In2Sn (space group I4/mmm, no. 139) by r2SCAN → formation energy from the elements 0.08 eV per atom
β-cristobalite-type GeO2 (space group I-42d), +1% biaxial strain in the (001) plane by PBEsol → lowest zone-center optical phonon frequency (negative if imaginary) 145.3 cm⁻¹, directionally averaged lattice thermal conductivity κL at 300 K 9.766 W/(m K), phonon thermal conductivity perpendicular to the c-axis at 300 K 11.15 W/(m K), lattice thermal conductivity κL along c at 300 K 6.994 W/(m K), directionally averaged lattice thermal conductivity at 300 K without isotope scattering 9.894 W/(m K); vs experimental value: GeO2 (P42/mnm): thermal conductivity = 52.9 W/(m K) (film, 1100 nm, along c, 300 K, time-domain thermoreflectance)
Cu2RuTe3 (space group Pmn2_1, no. 31) by r2SCAN+rVV10 → formation energy from the elements -0.19 eV per atom
Y3GaC (space group Pm-3m) by RPA on RPBE's orbitals, for r2SCAN+rVV10's lowest face → surface energy γ (RPA) 1.33 J/m²
Ta4Mo (space group I4/m, no. 87) by r2SCAN → optical reflectivity R at 450 nm 48 %, optical reflectivity R at 550 nm 50 %, optical reflectivity R at 633 nm 51 %, optical reflectivity R at 650 nm 52 %
Ag2CuRhO4 (space group P2/m, no. 10) by r2SCAN+U → local magnetic moment on Cu 0.61 μB, local magnetic moment on Rh -0.39 μB
FrGa3 (space group I-4m2) by r2SCAN → m* of holes parallel to the (001) plane 0.19 m₀, hole effective mass along the c axis 0.77 m₀
ZrFe2Cu (space group R-3m, no. 166) by r2SCAN → magnetic moment 0.00 μB/atom